compound; space group; system; theory; remark; result; experimental value
vacancy-ordered double perovskite cesium tin(IV) bromide; -; -; r2SCAN + SOC; -; "valence-band split-off energy 0.31 eV; energy separation of the spin-split valence bands 0.00 meV; valence-band spin-splitting coefficient α 0.00 eV Å; magnitude of the conduction-band spin splitting 0.00 meV; CB spin-splitting coefficient α 0.00 eV Å"; -
CaY(BO3)(CO3); P2/c; -; an estimate of Ce³⁺'s light (PBEsol ΔSCF and a learned potential's force constants); -; "predicted Stokes shift ΔS of the Ce³⁺ activator 0.16 eV; estimated bandwidth of each component of the Ce³⁺ emission doublet at 300 K 167 meV"; -
Sc2Hf2C3; C2/m; -; r2SCAN meta-GGA; -; "occupation n_3d per Sc atom 1.7; occupation n_5d per Hf atom 2.8; occupation n_2p per C atom 3.4; mean energy of the filled carbon 2p states measured from the Fermi level -2.31 eV"; -
Y₂AuSn intermetallic; Amm2, No. 38; -; r2SCAN meta-GGA; -; average interband contribution to Im(ε) in the 800–2500 nm range 21; -
Ni5S4; I-42m; -; r2SCAN meta-GGA; -; density of states at the Fermi level 0.82 per eV per atom; -
O₅TaTe; P1, No. 1; -; r2SCAN meta-GGA; signs depend on the cell's orientation; "r62 (electronic contribution) -1.63 pm/V; r53 (electronic contribution) -1.08 pm/V; r21 (electronic contribution) -1.46 pm/V; r32 (electronic contribution) -1.02 pm/V; r11 (electronic contribution) -0.83 pm/V; r31 (electronic contribution) -1.05 pm/V"; -
NaNbSSe; P6₃mc, No. 186; (11-20) face; r2SCAN+rVV10; -; surface ionization potential (IP) 4.51 eV; -
Eu₃SnI₈ (europium tin iodide); R-3m, No. 166; -; r2SCAN+rVV10; -; "occupation n_5d per Eu atom 1.3; occupation n_4f per Eu atom 7.0; band center ε_4f − E_VBM of occupied Eu states -0.15 eV; occupation n_5s per Sn atom 2.0; band center ε_5s − E_VBM of occupied Sn states -7.12 eV; occupation n_5p per Sn atom 1.6"; -
MgCo2Ga2; P4/m; -; r2SCAN meta-GGA; The state that began with all its spins parallel lies 49 meV per spin above this order in r2SCAN, which is far less than in the model. So its spins don't follow the model, and none of these values can be relied on; average on-site plus induced spin moment μ_s per Co 1.04 Bohr magnetons; -
Hf₃Pd intermetallic; Pm-3n, No. 223; -; HSE06 hybrid DFT; doubtful: it includes the strain energy of another functional's geometry; formation enthalpy -0.28 eV/atom; -
ordered Ba₀.₅Sr₁.₅Sn; Pmc2₁, No. 26; -; r2SCAN meta-GGA; -; "second-order elastic constant C44 15.5 GPa; second-order elastic constant C55 22.4 GPa; second-order elastic constant C66 15.9 GPa"; -
Y8Sb3Te4S; R-3m; -; r2SCAN+rVV10; -; "bare intraband plasma frequency ħω_p 3.04 eV; minimum unscreened plasma energy over polarizations 2.87 eV; lowest bulk plasmon energy 15.72 eV; solar absorptivity of the opaque material 59 %; visible light transmittance of a 10 nm film 54 %; hyperbolic bandwidth 0.00 eV"; -
Han purple (BaCuSi₂O₆); I4/mmm, No. 139; neutral Si vacancy (V_Si), 40-atom cell, μ_i = μ_i(pure element); PET-OMat-S+D3(BJ) (machine-learned potential); -; defect formation energy 11.39 eV; -
AgSSeY; P2₁, No. 4; at 8 GPa; optB88-vdW; -; theoretical band gap E_g 0.98 eV; -
Cd₂OS; Pnma, No. 62; -; r2SCAN meta-GGA; -; formation enthalpy -0.93 eV/atom; -
Fe₆Zn intermetallic; C2/m, No. 12; -; r2SCAN meta-GGA; -; "crystal density 7.90 g cm⁻³; energy relative to competing phases 8 meV/atom; atomisation energy per atom 4.21 eV/atom; DOS at the Fermi level 0.63 per eV per atom"; -
CNNbTa; R3m, No. 160; -; PBEsol+SOC; -; "density of states N(E) averaged over approximately E_F ± 0.2 eV 0.287 states/eV per atom; Fermi-surface average of v_F 7.652 10⁵ m/s"; -
GeMnO₄Zn; Pnma, No. 62; -; r2SCAN+U; -; "minimum germanium–oxygen bond distance d_min 1.74 Å; minimum zinc–oxygen bond distance d_min 2.12 Å; minimum manganese–oxygen bond distance d_min 2.14 Å"; -
As₂O₆Pb; P-31m, No. 162; -; r2SCAN meta-GGA; -; theoretical band gap E_g 3.03 eV; -
Ca₂NiZn intermetallic; Amm2, No. 38; -; r2SCAN meta-GGA; -; density of states at the Fermi level 0.56 per eV per atom; -
cesium sodium bismuth chloride; R-3, No. 148; -; r2SCAN+rVV10; -; "electron DOS effective mass 1.5 m_e; effective DOS N_c (T = 300 K) 4.6e+19 cm^-3; CB1–CB2 separation 0.59 eV; hole mass 3.0 m_e; density-of-states mass m_d* for holes 9.1 m_e; effective density of states at the valence band edge at 300 K 6.9e+20 cm^-3"; -
HMnOI; Pmc21; -; HSE06 hybrid DFT; -; magnetic moment per atom 0.00 μB per atom; -
hexagonal Li3P; P63/mmc; Se on P's site; r2SCAN with HSE06 band edges; -; "trap level E_t − E_v (+/0) 1.27 eV; donor ionization energy (+/0) 0.04 eV"; -
WMnPd₆ intermetallic; P4/mmm, No. 123; -; r2SCAN meta-GGA; -; "principal component of the electric field gradient at the tungsten site 4.10 ×10²¹ V/m²; (V_xx − V_yy)/V_zz at the W site 0.00; principal component of the electric field gradient at the manganese site 1.10 ×10²¹ V/m²; (V_xx − V_yy)/V_zz at the Mn site 0.00; absolute value of the nuclear quadrupole coupling constant of manganese 8.77 MHz; max. NQR freq. (Mn) 2.63 MHz"; -
ordered Ga₀.₇₅Al₀.₂₅P₀.₂₅As₀.₇₅; P3m1, No. 156; -; HSE12s; -; theoretical minimum direct band gap 1.718 eV; -
Mo₂MnB₂ (molybdenum manganese boride); P4/mbm, No. 127; -; GGA-PBEsol; -; "current-weighted average electron MFP ⟨ℓ⟩ at 300 K 5.4 nm; magnitude of the current spin polarization 0.0 %"; -
Y₅Sc₅Si₆ (yttrium scandium silicide); Amm2, No. 38; -; r2SCAN meta-GGA; -; "occupation n_4d per Y atom 2.1; mean energy of the filled yttrium 4d states measured from the Fermi level -1.74 eV; occupation n_3d per Sc atom 1.8; mean energy of the filled scandium 3d states measured from the Fermi level -1.68 eV; occupation n_3p per Si atom 3.3; mean energy of the filled silicon 3p states measured from the Fermi level -2.21 eV"; -
La2ScAlO6; P21/c; Sc on La's site; DD-RSH-CAM; -; "trap level E_t − E_v (2+/0) 1.57 eV; trap depth E_c − E_t (2+/0) 5.37 eV; acceptor ionization energy (0/-) 6.16 eV; trap depth E_c − E_t (0/-) 0.78 eV"; -
TlTaS₃ (thallium tantalum sulfide); Pnma, No. 62; -; r2SCAN meta-GGA; -; "avg. on-site spring constant k of Tl 24 N/m; avg. on-site spring constant k of Ta 234 N/m; avg. on-site spring constant k of S 128 N/m"; -
omega-tungsten diboride; -; -; r2SCAN meta-GGA; -; "shear modulus 239 GPa; Young's modulus 581 GPa; Poisson coefficient 0.21; crystal density 12.5 g cm⁻³; inverse volume compressibility 335 GPa; elastic anisotropy (universal index) 0.02"; "bulk modulus = 349 GPa (powder, ultrasonic); WB2 (hexagonal): density = 12.75 g/cm³"
CClN; I4mm, No. 107; at 4 GPa; HSE06+BSE; -; "electron–hole binding energy of the lowest direct excitonic state 2.149 eV; lowest dipole-allowed exciton energy 5.280 eV; refractive index at 589 nm including excitonic effects 1.797"; -
AgMn₂PaO₆ (silver manganese protactinium oxide); R3, No. 146; -; r2SCAN+U; -; "energy above the ground-state hull 151 meV/atom; crystal density 7.41 g cm⁻³; heat of formation with spin-orbit effects included -2.309 eV/atom"; -